First-principles data

Formula	Symmetry	observed	Theory	Result
Cr(110)/B-terminated HfB$_{2}$(0001) stack	-	-	r2SCAN+rVV10	work of interfacial separation per unit area 5.52 J/m²; work of adhesion (capped at twice the metal surface energy) 5.52 J/m²; angle of contact 40 °; equilibrium interface separation d$_{eq}$ 1.74 angstrom
Ba$_{2}$MgAu$_{4}$Al$_{3}$	P-4m2, tetragonal	-	r²SCAN	optical absorption per unit volume of a small spherical particle in water between 400 and 700 nm 26 μm²/μm³; optical absorption per unit volume of a small spherical particle in water between 700 and 1350 nm 4.7 μm²/μm³
PdGa	P213	volume = 14.68 Å³/atom (295 K, diffraction)	r²SCAN	mean atomic volume 14.8 Å^3/atom
SrBe$_{13}$	Fm-3c, cubic	density = 2.378 g/cm³ (X-ray density)	r²SCAN	shear modulus 120 GPa; Young's modulus of elasticity 254 GPa; Poisson coefficient 0.06; density 2.41 g/cc; bulk modulus B 95.9 GPa; universal anisotropy index A^U 0.01